[r2SCAN+rVV10] AgIn5Se8 [#111]: net magnetic moment = 0.00 μB/atom
[r2SCAN+rVV10] Tl2CuBeCl6 [#11]: largest atomic moment = 0.57 μB, magnetisation = 0.00 T, lead of parallel spins over the best other order = -10 meV per magnetic atom
[GGA-PBE] Ni2(OH)3Br [#11]: net magnetic moment = 0.00 μB/atom
[r²SCAN] NaAg3S2 [R-3m]: theoretical least direct gap = 1.24 eV
[r2SCAN+rVV10] arsenopyrite-type RuSbTe: density = 8.80 g/cm³, cohesive energy = 4.37 eV/atom; vs measured: density = 8.87 g/cm³ (arsenopyrite type, 298 K, X-ray density)
[r2SCAN+rVV10] sodium monouranate [#65]: shear modulus = 30 GPa, Young's modulus = 74 GPa
[r2SCAN+U+rVV10] vanadium(IV) fluoride [#53]: largest atomic moment = 0.75 μB, magnetisation = 0.00 T, lead of parallel spins over the best other order = -8 meV per magnetic atom
[r²SCAN] aluminium tetraoxycarbide [#36]: density = 2.74 g/cm³, energy above competing phases = -2 meV/atom, cohesive energy = 6.22 eV/atom
[r²SCAN] CaCrAs [#62]: volume = 20.8 Å³/atom
[GW (G0W0 from LDA)] marcasite ferrous disulfide [#58], under an applied pressure of 10 GPa: theoretical smallest direct gap = 1.286 eV
[r2SCAN+rVV10] Hg3Te2S [C2]: net magnetic moment = 0.00 μB/atom
[r2SCAN+rVV10] TlCuHfS3 [Cmcm] (remark: without LO-TO splitting): highest zone-center phonon frequency = 353 cm-1
[r²SCAN] W3Ta [P42/mmc], on the lattice of W3Mo: theoretical band gap = 0.00 eV
[r²SCAN] A15 Nb3Ga: net magnetic moment = 0.00 μB/atom
[r²SCAN] L12 LuPt3, without spin polarization: volume = 16.6 Å³/atom; vs measured: LuPt3 (Pm-3m): volume = 16.33 Å³/atom (diffraction)
[r2SCAN+rVV10] Pd3B [#62]: theoretical band gap = 0.00 eV; vs measured: band gap = 0 eV (metallic, no gap)